DFT results

According to r²SCAN+rVV10, C21H15BiO6 [R3, rhombohedral] has a cell volume per atom of 9.8 Å3/atom. As measured, it has a volume of 10.52 Å³/atom (295 K, diffraction).

According to HSE06, GaPS2Se2 [C2, monoclinic] has a calculated minimum direct energy gap of 2.95 eV and a calculated electronic band gap Eg with SOC included of 2.63 eV.

According to r2SCAN, Ga2LiPd [Fm-3m, cubic] has a ħω_p of 7.32 eV, a square root of the mean-square Fermi velocity of 12.1 ×10⁵ m/s and a resistivity–mean free path product (ρλ) of 11.4 ×10⁻¹⁶ Ω m².

At the vdW-DF2 level, LaOs4Sb12 [Im-3] shows a heat of formation of -0.05 eV per atom.

According to HSE06, an oxygen-site vacancy in ErNaO2 [C2/c, monoclinic] (8f site, fractional coordinates 0.21, 0.44, 0.21) (remark: 4f levels left out) has a (+2/+1) double donor level above the valence band of 2.70 eV, a (+2/+1) double donor level below the conduction band of 3.17 eV, a (+1/0) donor level above the valence band of 4.10 eV and a (+1/0) donor level below the conduction band of 1.78 eV.

At the r2SCAN level, AcLiPt2Sn2 [P-3m1, trigonal] shows an Ac 6d projected DOS at the Fermi level (states/eV per Ac atom) of 0.75, an Ac 5f projected DOS at the Fermi level (states/eV per Ac atom) of 0.10, a Pt 5d projected DOS at the Fermi level (states/eV per Pt atom) of 0.28, a Sn 5s projected DOS at the Fermi level (states/eV per Sn atom) of 0.031 and a Sn 5p projected DOS at the Fermi level (states/eV per Sn atom) of 0.67.

At the r2SCAN level, BaCa2MgTe4 [Cmcm, orthorhombic] shows a r2SCAN Eg w/o SOC of 1.76 eV.

At the r2SCAN level, CeNdS3 [Pnma, orthorhombic] (remark: 4f levels left out) shows a convex hull distance ΔE_hull of 0.0 meV atom⁻¹, a ρ of 5.23 g/cm³ and a net moment μ_net not counting the neodymium 4f electrons of 1 μB per formula unit.

At the r²SCAN+rVV10 level, a film of tetragonal CdGeAs2(100) on chalcopyrite MgGeAs2(100), fit 2 shows a work of separation of 2.40 J/m² and a closest approach of atoms across the junction of 2.43 Å.

According to r2SCAN, β-Ga2O3(001) with a Ta2Si overlayer has a specific interfacial energy of 0.34 J/m².

At the r2SCAN level, AlCa2NbO6 [I4/m, tetragonal] shows an EFG tensor eigenvalue Vzz for Ca of -3.17 ×10²¹ V/m², a calcium electric field gradient (EFG) asymmetry parameter of 0.00, a magnitude of e²qQ/h at the Ca site of 3.13 MHz, a frequency of the uppermost Ca NQR line of 0.671 MHz, an EFG tensor eigenvalue Vzz for Al of -0.065 ×10²¹ V/m² and an aluminum electric field gradient (EFG) asymmetry parameter of 0.00.

According to r²SCAN with HSE06 band edges, an oxygen-site vacancy in Li7NbO6 [R3, rhombohedral] (crystallographic site 9b, atomic coordinates (0.05, 0.68, 0.1)) (remark: The perfect crystal gains by a distortion that a defect or a carrier set off in another calculation, so it is probably unstable at 0 K, and these numbers are for the undistorted form) has a luminescence band width at 300 K for capture of a hole by the defect with charge +1 of 0.71 eV.

According to r²SCAN+rVV10, Se3Ta [P2_1/m, monoclinic] (for T = 300 K) (remark: metallic, and in good metals electrons carry most of the heat; the lattice part leaves out scattering by electrons, so may be too high) has an a-axis phonon thermal conductivity κph of 2.8 W/mK, a phonon thermal conductivity along b of 13 W/mK and a LTC along the c-axis of 2.6 W/mK.

At the r²SCAN+rVV10 level, AgGeF6 [C2/m] shows an electron effective mass of 9.90 mₑ.

At the r2SCAN level, Ti4FeCo5 [P4/mmm] shows an EFG tensor eigenvalue Vzz for Fe of -0.14 ×10²¹ V/m² and an iron electric field gradient (EFG) asymmetry parameter of 0.00.

At the HSE06 level, AgRh7 [Fm-3m, cubic] (biaxially strained by -1.2% in the (001) plane) shows a density of electronic states g(E) within roughly 0.2 eV on either side of the Fermi level of 0.879 states/eV per atom, a strain energy per atom of 4.390 meV atom⁻¹ and an average of the two in-plane principal stresses (tension taken as positive) of -4.496 GPa.